First-principles data

| formula | symmetry | system | measured | method | remark | result |
|---|---|---|---|---|---|---|
| Ru$_{2}$SnGe | P4/mmm | - | - | DFT (r2SCAN) | - | interband contribution to ε$_{2}$ at 3 eV 13; interband contribution to ε$_{2}$ at 5 eV 7.6 |
| LiBa$_{3}$Nb$_{2}$O$_{5}$(BO$_{3}$)$_{2}$F | Amm2 | - | - | DFT (r2SCAN) | - | density 5.01 g/cm³; energy relative to competing phases 30 meV atom⁻¹; cohesive energy E$_{c}$ 6.32 eV atom⁻¹ |
| Gd3RuO7 | Cmc21 | - | - | DFT (r2SCAN) | - | E$_{hull}$ 0.0 meV atom⁻¹; cohesive energy E$_{c}$ 6.44 eV atom⁻¹; density 7.84 g/cm³ |
| Sr$_{5}$Bi$_{2}$OS | P4/mmm | - | - | SevenNet-0 (machine-learned potential) | - | isotropic shear modulus μ (Hill approximation) 10.82 GPa; aggregate Young's modulus Y (VRH) 29.80 GPa; elastic constant C$_{11}$ 78.19 GPa; elastic constant C$_{12}$ 27.14 GPa; elastic constant C$_{13}$ 22.70 GPa; elastic constant C$_{33}$ 63.57 GPa |
| MgMo$_{3}$Te$_{4}$I$_{4}$(10$\bar{1}$1) surface | R3m | - | - | r2SCAN+rVV10 | - | surface formation energy 0.3 J/m² |
| AuAl2 on Ga2AsSb(110) | - | - | - | DFT (r2SCAN) | - | interfacial energy per unit area (γ$_{int}$) 0.76 J/m² |
| demicheleite-(I) (bismuth sulfoiodide) | Pnma | on the r2SCAN+rVV10 structure | band gap 1.5 eV (powder, room-temperature diffuse reflectance) | an optimally tuned hybrid with spin-orbit coupling | - | calculated E$_{g}$ 1.9 eV |
| Nb$_{4}$Mn$_{5}$Al | P4/mmm | - | - | DFT (r2SCAN) | - | ħω_p (intraband, unscreened) 3.52 eV; smallest eigenvalue of the unscreened plasma frequency tensor 1.94 eV; energy of the lowest-lying plasmon 20.20 eV; fraction of incident sunlight absorbed by an opaque specimen 40 %; luminous transmittance T$_{lum}$ for a 10 nm thin film 14 %; spectral width of the hyperbolic regime 0.00 eV |
| titanium trichloride | C2/c | free-standing 2D crystal, 1 layer | - | r2SCAN+D3(BJ) | - | cleavage energy E$_{cl}$ 0.2 J/m² |
| Ta$_{4}$Mo$_{3}$ | P6/mmm | on the lattice of Ta4Cr3 | - | SevenNet-l3i5 (machine-learned potential) | - | lowest zone-center optical phonon frequency (negative if imaginary) 107.1 cm^-1 |
| Cs$_{2}$Ce$_{2}$O$_{5}$ | C2/m | - | - | DFT (r2SCAN) | - | main component V$_{zz}$ of the EFG tensor at Cs -9.31 ×10²¹ V/m²; EFG asymmetry parameter η at the Cs site 0.93; modulus of the cesium nuclear quadrupole coupling e²Qq/h 0.772 MHz; highest NQR transition frequency for Cs 0.150 MHz; main component V$_{zz}$ of the EFG tensor at Ce 15.8 ×10²¹ V/m²; EFG asymmetry parameter η at the Ce site 0.18 |
| TbNi2B2C | I4/mmm | (100) surface plane, film 5.2 angstroms in thickness | - | HSE12 | doubtful: it includes the strain energy of another functional's geometry | surface formation energy 2.3 J/m² |
| YCd$_{2}$PO$_{6}$ | R$\bar{3}$ | - | - | r2SCAN+rVV10 | - | m$_{e}$* 0.34 m_e |
| CaZr(PO$_{4}$)$_{2}$ | Pnma | - | - | DFT (r2SCAN) | - | electron effective mass along b 7.1 m_e; electron mass parallel to the c-axis 14 m_e; electron effective mass along a 19 m_e |
| C$_{17}$H$_{18}$O$_{2}$ | P2$_{1}$ | - | - | r2SCAN+rVV10 | - | K$_{0}$ 12 GPa |
| RbPbPrBr$_{6}$ | P$\bar{3}$1c | - | - | r2SCAN+rVV10 | 4f levels left out | E$_{hull}$ 69 meV atom⁻¹; density 4.22 g/cm³; DFT+SOC formation energy -1.696 eV atom⁻¹ |
| Cr$_{2}$Mn$_{3}$Al | P4/mmm | +1.5% biaxial strain in the (001) plane | - | DFT (r2SCAN) | - | lattice constant a 2.851 Å; unit cell dimension c 8.451 Å; density 7.150 g/cm³; mean nearest-neighbor separation 2.415 Å; minimum distance from Cr to its nearest neighbors 2.367 Å; maximum first-shell Cr–neighbour separation r$_{max}$ 2.472 Å |
| Li2UBr6 | C2/m | - | - | PET-OMat-S (machine-learned potential) | - | cell volume per atom 32 Å3/atom |
| BaAs$_{2}$O$_{6}$ | C2/c | Sn at the As position (6-fold site), 1 in 8 | - | DFT (r2SCAN) | - | lattice constant a 7.399 Å; lattice constant b 18.07 Å; unit cell dimension c 5.132 Å; mean distance between the dopant and its 6 nearest neighbours 2.067 Å; per-atom volume change ΔV/V$_{0}$ 2.381 % |
| K4Co3F12 | C2/m | - | - | r2SCAN+U | - | Curie transition temperature 98 K; mean-field ordering temperature 236 K; Curie–Weiss θ -221 K; magnon bandwidth W 59 meV; spin wave stiffness D 30 meV Å²; micromagnetic exchange stiffness 0.23 pJ/m |
| Cmcm InPO4(010) on R-3m MgCN2(01-12) | - | - | - | r2SCAN+rVV10 with HSE06 band edges | - | barrier height for holes going from InPO$_{4}$ to MgCN$_{2}$ -1.75 eV; barrier height for electrons going from MgCN$_{2}$ to InPO$_{4}$ -2.25 eV |
| NaF(100)/TiPtSn(110), fit 2 | - | - | - | r2SCAN+rVV10 | - | work of interfacial separation 0.646 J/m²; minimum interfacial distance 2.02 Å; interfacial dipole -2.53 eV |
| Ga$_{6}$Ge$_{5}$ | R$\bar{3}$c | - | - | DFT (r2SCAN) | - | ratio of absorption cross-section to particle volume for a small sphere suspended in water at wavelengths of 400 to 700 nm 6.6 μm²/μm³; ratio of absorption cross-section to particle volume for a small sphere suspended in water at wavelengths of 700 to 1350 nm 1.4 μm²/μm³ |
| zircon-type thulium phosphate | - | - | bulk modulus 135 GPa (zircon, high-pressure powder XRD) | r2SCAN+D3 | - | K$_{0}$ 169 GPa |
| RbAgMnTe$_{2}$ | Cmme | - | - | r2SCAN+rVV10 | - | main component V$_{zz}$ of the EFG tensor at Mn 2.45 ×10²¹ V/m²; EFG asymmetry parameter η at the Mn site 0.26; modulus of the manganese nuclear quadrupole coupling e²Qq/h 19.6 MHz; highest NQR transition frequency for Mn 5.79 MHz; main component V$_{zz}$ of the EFG tensor at Te -9.34 ×10²¹ V/m²; EFG asymmetry parameter η at the Te site 0.58 |
| SrMnSi$_{2}$O$_{6}$ | C2/c | at 600 K | - | r2SCAN+U | - | Λ$_{median}$ of heat-carrying phonons 4.1 nm; median heat-carrier speed 3.0 km/s; median τ$_{ph}$ (heat carriers) 1.6 ps |
| Y$_{2}$InN | R$\bar{3}$m | - | - | DFT (r2SCAN) | - | Bader partial charge averaged over Y sites 1.66 e; Bader partial charge averaged over In sites -1.27 e; Bader partial charge averaged over N sites -2.04 e |
| SrZnBiF | P4/nmm | - | - | DFT (r2SCAN) | - | band gap pressure coefficient 17.0 meV/GPa; calculated V(dE_g/dV) -0.77 eV; calculated change in the smallest direct energy gap per unit volumetric strain -0.77 eV; bulk modulus 45.6 GPa |
| PuNi | Cmcm | - | - | DFT (r2SCAN) | - | Bader partial charge averaged over Pu sites 0.91 e; Bader partial charge averaged over Ni sites -0.91 e |
| manganese sesquioxide | R$\bar{3}$ | - | - | r2SCAN+U | - | Mn–O nearest-neighbor distance 1.89 Å |
| AcRh$_{3}$O$_{6}$ | C2/m | temperature: 300 | - | Boltzmann equation in r2SCAN | - | average lattice thermal conductivity at room temperature from the Boltzmann transport equation with r2SCAN 21.59 W m-1 K-1; κ$_{lat}$ along the lowest-conductivity axis (T = 300 K, r²SCAN) 7.60 W m-1 K-1; lattice thermal conductivity anisotropy κ$_{max}$/κ$_{min}$ at room temperature (r2SCAN) 4.4; mean relative phonon linewidth at room temperature (r2SCAN) 0.7 %; ratio of coherence conductivity κ$_{c}$ to total lattice thermal conductivity κ$_{L}$ at room temperature (BTE with the r2SCAN functional) 1.34 % |
| TiAgB | P$\bar{3}$m1 | - | - | DFT (r2SCAN) | - | modulus of rigidity 79.8 GPa; Young's modulus of elasticity 201 GPa; Poisson's ratio σ 0.26; density 7.02 g/cm³; bulk modulus 138 GPa; A$_{U}$ 1.2 |